DFT results

Q: What does r2SCAN with HSE06 band edges give for the Cl<sub>O</sub> defect in tetragonal diarsenic pentoxide (8b site (0.16, 0.26, 0.77), in equilibrium with the compound's decomposition products)?
A: The ΔE<sub>f</sub>(q = +1) with the Fermi energy at the VBM is 0.10 eV and the ΔE<sub>f</sub>(q = -1) with the Fermi energy at the VBM is 6.43 eV.

Task: estimate the PBEsol result for HfTiC<sub>2</sub> [Pmmn, orthorhombic].
Answer: average volume per atom 11.1 Å³ per atom

Q: What does HSEsol give for AlB<sub>2</sub>P<sub>2</sub>As [I-4m2, tetragonal] (+2% isotropic strain within the (001) plane)?
A: The calculated direct gap E<sub>g</sub>,dir is 1.359 eV.

Q: What does r2SCAN shifted to the HSE06 gap give for InGeNbO6 [P42nm]?
A: The real part of the refractive index at 589 nm with the electric field perpendicular to c is 2.15 and the refractive index along the c axis at 589 nm is 2.22.

Q: What does r2SCAN give for LaMgPtAl [Cmc21] (remark: metallic, and in good metals electrons carry most of the heat)?
A: The B/G ratio is 2.06, the speed of sound (longitudinal) is 4.14 km/s, the shear wave velocity is 2.25 km/s, the v<sub>m</sub> is 2.51 km/s, the Θ<sub>D</sub> is 267 K and the theoretical minimum κ<sub>L</sub> is 0.61 W/(m K).

Task: estimate the r2SCAN+D3(BJ) result for the Si<sub>Al</sub> defect (site 1 of 2) in Ta<sub>2</sub>Ru<sub>5</sub>Al<sub>3</sub> [P-1, triclinic] (site fraction 1/9).
Answer: energy of substitution -0.07 eV

Task: estimate the HSE06 result for lanthanum hexaboride [Pm-3m, cubic].
Answer: aggregate shear modulus 136 GPa, polycrystalline Young's modulus E 326 GPa, isotropic Poisson's ratio 0.203, C<sub>11</sub> 497 GPa, C<sub>12</sub> 25.9 GPa and C<sub>13</sub> 25.9 GPa
When it is measured, the Young's modulus is 479 GPa (298 K), the Poisson's ratio is 0.2, the C11 is 453.3 GPa (single crystal, 300 K, sound velocity) and the C12 is 18.2 GPa (single crystal, 300 K, sound velocity).

Task: estimate the r2SCAN result for Sc4Ru3Ag [P4/mmm].
Answer: ratio of absorption cross-section to particle volume for a small sphere suspended in water at wavelengths of 400 to 700 nm 16 μm²/μm³ and ratio of absorption cross-section to particle volume for a small sphere suspended in water at wavelengths of 700 to 1350 nm 6.1 μm²/μm³

Task: estimate the r2SCAN, from the Fermi surface result for SbTeSe<sub>4</sub> [P2/m, monoclinic].
Answer: mean plasma energy ħω_p 2.79 eV

Task: estimate the r2SCAN+U result for NiRhO<sub>4</sub> [P2/m, monoclinic].
Answer: occupation n_3d per Ni atom 8.0, E<sub>F</sub>-referenced center of mass of the occupied Ni 3d partial DOS -3.65 eV, occupation n_4d per Rh atom 6.7, E<sub>F</sub>-referenced center of mass of the occupied Rh 4d partial DOS -3.97 eV, occupation n_2p per O atom 4.8 and E<sub>F</sub>-referenced center of mass of the occupied O 2p partial DOS -3.70 eV

Q: What does r2SCAN give for SrGeSeO6 [P312]?
A: The bandgap pressure coefficient α<sub>P</sub> is 48.4 meV/GPa, the calculated dE_g/d ln V is -5.47 eV, the calculated a<sub>V</sub> (lowest direct gap) is -5.77 eV and the bulk modulus (K) is 113 GPa.

Task: estimate the LDA result for LaAuZnAs2 [P3m1].
Answer: DOS within ~0.2 eV of E<sub>F</sub> 0.071 states/eV per atom

Task: estimate the r2SCAN with spin–orbit coupling result for anti-CdCl2-type cesium monoxide [R-3m, rhombohedral].
Answer: intrinsic conductivity normalised by the relaxation time τ at 900 K 0.00052 ×10¹⁸ per Ω m s

Task: estimate the r2SCAN result for AgNbF6 [P-31c].
Answer: compression modulus 10 GPa

Task: estimate the r2SCAN result for YbNi<sub>2</sub>P<sub>2</sub> [I4/mmm, tetragonal].
Answer: density of states at the Fermi level with spin-orbit coupling 0.80 per eV per atom

Q: What does r2SCAN shifted to the HSE06 gap give for K<sub>2</sub>HI<sub>2</sub>O<sub>6</sub>Cl [Pca2<sub>1</sub>, orthorhombic]?
A: The photon energy hν at the 1 per micron onset of direct absorption is 4.40 eV, the calculated excess of the optical onset over the energy gap is 0.11 eV, the photon energy hν at the 10 per micron onset of direct absorption is 4.47 eV, the absorption coefficient at 589 nm from direct transitions is 0.00 per μm and the theoretical maximum power conversion efficiency of a 0.5 μm thick solar cell from direct absorption is 0.0 %.

Q: What does PBEsol give for lanthanum orthotantalate [Cmc2<sub>1</sub>, orthorhombic]?
A: The lowest zone-center optical phonon frequency (negative if imaginary) is 55.47 1/cm, the direction-averaged optical dielectric constant is 5.158 and the directionally averaged long-wavelength refractive index is 2.271.
In experiments on LaTaO4 (monoclinic P21/c), the electronic permittivity is 4.63 (ceramic, 300 K, infrared reflectivity fit).

Task: estimate the r2SCAN shifted to the HSE06 gap result for LiY<sub>3</sub>SiS<sub>7</sub> [P6<sub>3</sub>, hexagonal].
Answer: zero-frequency electronic refractive index 2.50, high-frequency dielectric constant 6.23, real part of the complex refractive index at 589 nm 2.63, Δn(λ → ∞) 0.008, Δn at 589 nm 0.008 and Abbe coefficient 15

Task: estimate the r2SCAN result for Pd<sub>5</sub>Cu<sub>2</sub>In [I4/mmm, tetragonal] (remark: metallic, and in good metals electrons carry most of the heat).
Answer: B/G ratio 3.58, speed of sound (longitudinal) 4.55 km/s, shear wave velocity 2.05 km/s, v<sub>m</sub> 2.32 km/s, Θ<sub>D</sub> 281 K and theoretical minimum κ<sub>L</sub> 0.80 W/(m K)

Q: What does HSE06 give for rutile stannic oxide [P4<sub>2</sub>/mnm, tetragonal] (+3% (100) biaxial strain, out-of-plane dimension fixed)?
A: The lowest zone-center optical phonon frequency (negative if imaginary) is 147.5 1/cm.

Q: What does SOGGA give for the Zr<sub>Zn</sub> defect in indium gallium zinc oxide [R3m, rhombohedral] (site fraction 1/7) (remark: doubtful: it includes the strain energy of another functional's geometry)?
A: The energy of substitution is -2.81 eV.

Q: What does r2SCAN give for Pd2AgGa2 [P4/mbm]?
A: The interband ε<sub>2</sub> at 0.5 eV is 26, the interband ε<sub>2</sub> at 0.75 eV is 18, the interband ε<sub>2</sub> at 1 eV is 21, the interband ε<sub>2</sub> at 1.25 eV is 18, the interband ε<sub>2</sub> at 1.5 eV is 15 and the interband ε<sub>2</sub> at 2 eV is 16.

Q: What does PBEsol give for Sr3Ca3SnS8 [R-3m]?
A: The hole eff. mass (directional harmonic avg.) is 0.548 m_e, the Hill shear modulus is 31.12 GPa, the isotropic Young's modulus in the Voigt–Reuss–Hill (VRH) scheme is 77.36 GPa, the C<sub>11</sub> is 87.88 GPa and the C<sub>12</sub> is 27.72 GPa.

Task: estimate the r2SCAN result for Mn<sub>3</sub>Co<sub>4</sub>Al [I4/mmm, tetragonal].
Answer: average volume per atom 11.4 Å³ per atom